DFT results

compound, space group, case, method, remark, result, experiment
hexagonal Fe₃Mn₃Sn₂, "P-6m2, no. 187", -, GGA-PBE, -, N(E) within ~0.2 eV of EF 0.772 states/eV per atom; spin polarisation near the Fermi level 26.38 %; max. atomic spin moment ms 1.897 Bohr magnetons, -
YPb3, Pm-3m, -, DFT-LDA, doubtful, N(E) within ~0.2 eV of EF 0.524 states/eV per atom; average Fermi velocity 6.135 10⁵ m/s, -
monoclinic Be₃S₆Sc₂, "P2/m, no. 10", -, r²SCAN, -, density 2.62 g cm⁻³; decomposition energy (negative if stable) 184 meV atom⁻¹; atomisation energy per atom 4.86 eV per atom, -
trigonal AlGa₂N₃, "P3m1, no. 156", +2.4% (10-10) biaxial strain, LAK, -, computed smallest direct gap 2.583 eV, "AlGa2N3 (alloy, P63mc): band gap = 4.09 eV (film, photoluminescence peak)"
beta-CrO₄P, "Cmcm, no. 63", "double counting: following, kelvin: 600", PBEsol+DMFT at 600 K, -, "DMFT magnetic-ion character of the band-edge states (lesser of the two edge values, 0 if there is no gap or a broad band defines it) 78 %", -
trigonal As₂IrLu₃, "P-3m1, no. 164", -, "the learned potential PET-MAD, at its own relaxed structure and not DFT's", -, MLIP-relaxed volume 22.17 Å^3/atom; MLFF-predicted E_form after MLFF relaxation -1.240 eV per atom; energy relative to competing phases from a machine-learning potential at its own optimized geometries 234 meV atom⁻¹, -
BaHf(PO4)2, C2/m, -, r²SCAN, -, electronic contribution to the dielectric constant 2.83; frequency of the softest optical mode at the Brillouin-zone center 46 1/cm; highest Γ-point phonon frequency including LO–TO splitting 1197 1/cm, -
rhombohedral HfO₃Sn, "R-3, no. 148", +3% (0001) biaxial strain, rev-vdW-DF2, -, reciprocal of the direction-averaged inverse hole effective mass 0.661 mₑ; strain energy Es 18.16 meV atom⁻¹; average in-plane stress (σxx + σyy)/2 (tensile > 0) 5.609 GPa, -
Li2MnF4, Cmmm, -, r²SCAN+U, the magnetic order is undecided, magnetic moment 0.71 μ_B/atom, -
tetragonal Cl₂F₂Tc, "I-42m, no. 121", -, r²SCAN, -, cell volume per atom 19.4 Å^3/atom, -
orthorhombic Cu₃O₂₀Ru₇, "Cmmm, no. 65", -, r²SCAN, -, density 6.55 g cm⁻³; decomposition energy (negative if stable) -2 meV atom⁻¹; atomisation energy per atom 4.78 eV per atom; density of states at the Fermi level 0.41 per eV per atom, -
hexagonal C₂HfW, "P6₃/mmc, no. 194", -, r²SCAN, -, density 14.35 g cm⁻³; atomisation energy per atom 8.00 eV per atom; density of states at the Fermi level 0.025 per eV per atom, -